Hf2NbCN2 (I4mm) | PET-OMAD-S (machine-learned potential) | polycrystalline shear modulus in the Voigt-Reuss-Hill approximation: 157.5 GPa | polycrystalline Young's modulus (Hill): 393.3 GPa | elastic constant C11: 465.5 GPa | elastic constant C12: 218.9 GPa | elastic constant C13: 107.2 GPa | elastic constant C33: 549.8 GPa
Mg2Si (Fm-3m), -1.5% uniaxial strain along [110] | PBE | ΔE vs. the undeformed cell: 1.697 meV atom⁻¹ | uniaxial stress σ (positive in tension): -1.653 GPa
Ca2PI (R-3m), -0.8% biaxial strain in the (11-20) plane | PBEsol | lowest ω_opt(Γ) (< 0 if imaginary): 72.65 1/cm | κl,avg (300 K): 2.649 W/(m·K) | basal-plane (⊥ c) lattice thermal conductivity at T = 300 K: 3.048 W/(m·K) | lattice thermal conductivity in the c direction at 300 K: 1.851 W/(m·K) | Tr(κL)/3 at 300 K with zero isotopic mass variance: 2.659 W/(m·K)
rock salt KCl (Fm-3m, cubic), at 8 GPa | LDA | bulk elastic modulus: 61 GPa [experiment: KCl (rocksalt, Fm-3m) at ambient pressure: bulk modulus 17.4 GPa (293 K)]
AcNiSb (P63/mmc) | r²SCAN | cell volume per atom: 25.7 Å^3/atom
NaYHgS3 (P21/m) | HSE06 | calculated min. direct gap: 3.56 eV
GeSSe, sheet, two layers, turned 180°, S over Se | PBE+D3(BJ) | bilayer binding energy: 0.224 J/m^2
KNaMo2F6 (I4/mmm) | r2SCAN+U | highest magnetic moment on any atom: 2.22 μ_B | saturation magnetization: 0.00 T | energy gain of the FM state over the most stable alternative spin configuration: -75 meV per magnetic atom
tetragonal Pd2CuIn intermetallic (I4/mmm, tetragonal) | r²SCAN | cell volume per atom: 15.2 Å^3/atom
tetragonal tantalum germanide Ta5Ge3 (I4/mcm, tetragonal) | r²SCAN | enthalpy of formation: -0.42 eV/atom
WHfSTe3, point defect Te_S^{×} in a sheet, pure-element reservoirs, 36-atom supercell | PBEsol | energy of formation: 1.38 eV
beta-GaN | LAK | cell volume per atom: 11.8 Å^3/atom [experiment: GaN (P63mc): volume 11.52 Å³/atom (diffraction)]